Computed values

When trigonal Mg<sub>3</sub>Cd<sub>2</sub>O<sub>4</sub>(OH)<sub>2</sub> (#164) is calculated with DFT-HSE06, the computed direct band gap is 3.49 eV and the computed band gap in the presence of spin-orbit coupling is 3.49 eV.
When monoclinic Rb<sub>2</sub>CrPu<sub>3</sub>O<sub>12</sub> (#12) is calculated with DFT-HSE06, the computed direct band gap is 1.93 eV.
We ran DFT-HSE06 on monoclinic K<sub>2</sub>Li<sub>2</sub>P<sub>2</sub>O<sub>7</sub> (#15) and found that its computed direct band gap is 7.09 eV and its computed band gap in the presence of spin-orbit coupling is 7.09 eV.
When tetragonal Ba<sub>2</sub>CrSnO<sub>6</sub> (#139) is calculated with DFT-HSE06, the computed direct band gap is 2.19 eV and the computed band gap in the presence of spin-orbit coupling is 2.15 eV.
When KSrF3 (Pnma) is calculated with DFT-HSE06, the computed direct band gap is 8.47 eV and the computed band gap in the presence of spin-orbit coupling is 8.45 eV.
We ran DFT-HSE06 on orthorhombic Fe<sub>3</sub>(BO<sub>3</sub>)<sub>2</sub> (#58) and found that its computed direct band gap is 3.27 eV, its density is 4.36 g/cm³ and its energy above the convex hull of competing phases is 3 meV atom⁻¹.
When rhombohedral ScAl(BO<sub>3</sub>)<sub>2</sub> (#148) is calculated with DFT-HSE06, the computed direct band gap is 6.75 eV.
When orthorhombic Zn<sub>3</sub>SeS<sub>2</sub> (#43) is calculated with DFT-HSE06, the computed direct band gap is 3.05 eV.
We ran DFT-HSE06 on monoclinic SrPt(PO<sub>4</sub>)<sub>2</sub> (#12) and found that its computed direct band gap is 3.78 eV, its computed band gap in the presence of spin-orbit coupling is 3.53 eV and its computed minimum direct band gap with spin-orbit coupling is 3.79 eV.
When orthorhombic Cd<sub>2</sub>SnAs<sub>4</sub> (#62) is calculated with DFT-HSE06, the computed direct band gap is 0.79 eV, the computed band gap in the presence of spin-orbit coupling is 0.72 eV and the computed minimum direct band gap with spin-orbit coupling is 0.78 eV.
In experiments on Zn2SiO4 (willemite, R-3), the band gap is 5.4 eV. We ran DFT-r2SCAN on zinc silicate-II and found that its computed direct band gap is 3.49 eV.
We ran DFT-HSE06 on monoclinic strontium scandate (#15) and found that its computed direct band gap is 5.85 eV and its computed band gap in the presence of spin-orbit coupling is 5.82 eV.
Experimentally, PbHfO3 (Pbam) has a band gap of 3.4 eV (perovskite, optical measurement). When PbHfO3 (Pbam) is calculated with HSE06+D3, the computed direct band gap is 3.75 eV.
We ran DFT-HSE06 on tetragonal La<sub>2</sub>ZnO<sub>4</sub> (#138) and found that its computed direct band gap is 3.26 eV, its computed band gap in the presence of spin-orbit coupling is 3.26 eV, its density is 6.87 g/cm³ and its energy above the convex hull of competing phases is 89 meV atom⁻¹.
We ran DFT-HSE06 on orthorhombic CuPtGaO<sub>4</sub> (#74) and found that its computed direct band gap is 1.63 eV, its computed band gap in the presence of spin-orbit coupling is 1.43 eV and its computed minimum direct band gap with spin-orbit coupling is 1.65 eV.
We ran DFT-HSE06 on monoclinic NaSnBrF<sub>2</sub> (#11) and found that its computed direct band gap is 4.21 eV, its computed band gap in the presence of spin-orbit coupling is 4.09 eV and its computed minimum direct band gap with spin-orbit coupling is 4.16 eV.
We ran DFT-HSE06 on monoclinic B<sub>2</sub>S<sub>2</sub>O<sub>9</sub> (#5) and found that its computed direct band gap is 9.37 eV.
We ran DFT-HSE06 on monoclinic K<sub>4</sub>Na<sub>2</sub>TeO<sub>6</sub> (#14) and found that its computed direct band gap is 4.14 eV.
We ran DFT-HSE06 on triclinic C<sub>13</sub>H<sub>15</sub>NO<sub>5</sub>S (#2) and found that its computed direct band gap is 3.50 eV and its computed band gap in the presence of spin-orbit coupling is 3.50 eV.
We ran DFT-HSE06 on monoclinic Fe<sub>3</sub>Pu(BO<sub>3</sub>)<sub>4</sub> (#5) and found that its computed direct band gap is 2.23 eV.
When trigonal Rb<sub>3</sub>NaCr<sub>2</sub>Br<sub>9</sub> (#164) is calculated with DFT-HSE06, the computed direct band gap is 0.41 eV.
We ran DFT-r2SCAN on monoclinic ThVO<sub>4</sub>Br (#12) and found that its computed direct band gap is 2.15 eV and its computed band gap in the presence of spin-orbit coupling is 2.05 eV.
We ran DFT-HSE06 on L-antimony(III) oxyfluoride (#62) and found that its computed direct band gap is 4.33 eV.
We ran DFT-HSE06 on triclinic Sc(NH<sub>3</sub>)Cl<sub>3</sub> (#2) and found that its computed direct band gap is 5.30 eV and its computed band gap in the presence of spin-orbit coupling is 5.28 eV.